{"compound": "TiZnLu2O6", "space_group": "R-3", "method": "r²SCAN+D3(BJ)-ATM", "remark": "without LO-TO splitting", "top zone-centre optical mode [cm^-1]": 725}
{"compound": "BiTeF", "space_group": "P3m1", "system": "+0.8% uniaxial strain along [11-20]", "method": "HSE06+D3", "remark": "without LO-TO splitting", "top zone-centre optical mode [cm^-1]": 173}
{"compound": "BiIn3ZnTe4", "space_group": "P1", "method": "GGA-PBEsol", "remark": "without LO-TO splitting", "top zone-centre optical mode [cm^-1]": 185}
{"compound": "YAl2", "space_group": "P6/mmm", "system": "-2% biaxial strain in the (0001) plane", "method": "MACE-MPA-0 (machine-learned potential)", "remark": "without LO-TO splitting", "top zone-centre optical mode [cm^-1]": 381}
{"compound": "Al2CoY", "space_group": "Cmcm", "method": "r²SCAN", "remark": "without LO-TO splitting", "top zone-centre optical mode [cm^-1]": 355}
{"compound": "double perovskite barium holmium niobate", "method": "r²SCAN", "remark": "has imaginary modes; without LO-TO splitting", "top zone-centre optical mode [cm^-1]": 812}
{"compound": "cubic ZrO2", "space_group": "Fm-3m", "experiment": "ZrO2 (monoclinic, P21/c): highest zone-centre phonon = 757 cm⁻¹ (highest Raman-active mode, Raman spectroscopy)", "method": "optB86b-vdW", "remark": "without LO-TO splitting", "top zone-centre optical mode [cm^-1]": 565}
{"compound": "PtNiTa6", "space_group": "Pm-3", "method": "PET-OMat-S (machine-learned potential)", "remark": "without LO-TO splitting", "top zone-centre optical mode [cm^-1]": 251}
{"compound": "SnGe9Si2", "space_group": "P-4m2", "method": "GFN1-xTB (tight binding)", "remark": "without LO-TO splitting", "top zone-centre optical mode [cm^-1]": 313}
{"compound": "ZnN", "space_group": "F-43m", "method": "GGA-PBEsol", "remark": "without LO-TO splitting", "top zone-centre optical mode [cm^-1]": 425}
{"compound": "NbPO5 (niobyl phosphate)", "space_group": "P4/nmm", "system": "+1.6% (100) biaxial strain", "method": "r²SCAN", "remark": "without LO-TO splitting", "top zone-centre optical mode [cm^-1]": 1161}
{"compound": "Al3BN3P", "space_group": "P3m1", "method": "PET-OMat-S (machine-learned potential)", "remark": "without LO-TO splitting", "top zone-centre optical mode [cm^-1]": 909}
{"compound": "MgGeSb2", "space_group": "I-42d", "system": "at p = 1.5 GPa", "method": "PBEsol+D3(BJ)", "remark": "without LO-TO splitting", "top zone-centre optical mode [cm^-1]": 286}
{"compound": "La4PtO8", "space_group": "Cmmm", "method": "GGA-PBEsol", "remark": "without LO-TO splitting", "top zone-centre optical mode [cm^-1]": 677}
{"compound": "B4 magnesium selenide", "system": "-3% (10-10) biaxial strain", "method": "BLYP", "remark": "without LO-TO splitting", "top zone-centre optical mode [cm^-1]": 288}
{"compound": "PdSrP2O6", "space_group": "R3", "method": "MACE-MPA-0 (machine-learned potential)", "remark": "doubtful: it relaxed to a cell whose proportions differ from the given one's by over 8%; without LO-TO splitting", "top zone-centre optical mode [cm^-1]": 1169}
{"compound": "RhNaF6", "space_group": "R-3", "method": "SevenNet-0 (machine-learned potential)", "remark": "without LO-TO splitting", "top zone-centre optical mode [cm^-1]": 580}
{"compound": "ZrGe2", "space_group": "Fddd", "system": "on the lattice of TaGe2", "method": "PET-OMAD-S (machine-learned potential)", "remark": "without LO-TO splitting", "top zone-centre optical mode [cm^-1]": 324}
{"compound": "Nb2SrBa3O9", "space_group": "P-3m1", "method": "r²SCAN", "remark": "has imaginary modes; without LO-TO splitting", "top zone-centre optical mode [cm^-1]": 830}
{"compound": "kyawthuite (SbBiO4)", "space_group": "C2/c", "experiment": "highest zone-centre phonon = 783 cm⁻¹ (powder, Raman)", "method": "HSE", "remark": "without LO-TO splitting", "top zone-centre optical mode [cm^-1]": 692}
{"compound": "NiTa8Si3", "space_group": "P422", "method": "GGA-PBEsol", "remark": "without LO-TO splitting", "top zone-centre optical mode [cm^-1]": 450}
{"compound": "Cd2Al3ZnCa3", "space_group": "P-62m", "method": "SevenNet-0 (machine-learned potential)", "remark": "doubtful: it relaxed to a cell whose proportions differ from the given one's by over 8%; without LO-TO splitting", "top zone-centre optical mode [cm^-1]": 256}
{"compound": "Sr7CaPd2O12", "space_group": "R32", "method": "r²SCAN", "remark": "without LO-TO splitting", "top zone-centre optical mode [cm^-1]": 551}
{"compound": "SbInF6", "space_group": "R-3", "method": "GGA-PBEsol", "remark": "without LO-TO splitting", "top zone-centre optical mode [cm^-1]": 533}